Cu2SiO3 (Imm2), (100) slab, Cu2SiO3 termination above Cu2SiO3, from the bulk band edges / r²SCAN / surface electron affinity χ: 4.92 eV
Hf2MnPd (P4/mmm) / r²SCAN / G: 63.8 GPa / Young modulus: 170 GPa / transverse contraction ratio: 0.33 / volumetric mass density: 12.8 g/cm^3 / modulus of hydrostatic compression: 170 GPa / universal elastic anisotropy index: 0.22
W2HfC2 (R-3m) / GGA-PBEsol / calculated bandgap energy: 0.00 eV
MgP2O6 (C2/c) / Boltzmann equation in r²SCAN / relative coherence contribution to the lattice thermal conductivity at 300 K (BTE, r2SCAN): 5.17 % / r2SCAN phonon thermal conductivity κph in the direction of poorest heat conduction at 300 K: 4.91 W m⁻¹ K⁻¹ / mean relative phonon linewidth at 300 K (r2SCAN): 1.3 % / lattice thermal conductivity (κxx + κyy + κzz)/3 at 300 K (r2SCAN, BTE): 7.61 W m⁻¹ K⁻¹
cubic K2PtBr6 (Fm-3m), (331) surface, ending in 2 Br (out of KBr3) over KBr (out of KBr3) and Pt / r²SCAN+rVV10 / occupied surface-state energy relative to the VBM: 0.12 eV / directionally averaged tensile surface stress: 0.1 N/m
elemental silicon-III, -0.5% biaxial strain in the (111) plane / modified Tersoff (force field) / volume: 18.0 A^3/atom [experiment: unstrained Si (Ia-3): volume 18.26 Å³/atom (diffraction)]
Sn3Mg4Ba2Ge (P-4m2) / r²SCAN / wavelength of the reflectance dip: 700 nm / reflectance at the dip: 36 %
Ta4AlTe6Se2 (Imm2) / r²SCAN+rVV10 / NV (300 K): 1.5e+20 per cm³ / energy offset ΔE to the next same-spin valence band: 0.33 eV / separation of the valence-band edges of the two spin channels: 0.28 eV
NpNiTbO6 (P-31c) / r²SCAN+U / hole eff. mass (ab plane): 9.7 m0
C6H7ClO3 (Pnma) / r²SCAN+rVV10 / average Bader charge of C: 0.43 e / average Bader charge of H: 0.26 e / average Bader charge of O: -1.20 e / average Bader charge of Cl: -0.75 e
TiCrIn2F8 (P-1) / r²SCAN+U+rVV10 / critical temperature for antiferromagnetic order: 19 K / T_MFA: 43 K / Curie–Weiss θ: 6.1 K / magnon energy bandwidth: 26 meV / speed of the fastest magnons: 2.8 km/s / spin-wave velocity along the slowest direction: 0.26 km/s
ZnMgS2 (Pmc21) / r²SCAN / ratio of bulk modulus to shear modulus: 2.63 / P-wave velocity VP: 5.83 km/s / transverse speed of sound: 2.93 km/s / Debye-averaged speed of sound: 3.28 km/s / θD: 353 K / minimum phonon thermal conductivity: 0.85 W m⁻¹ K⁻¹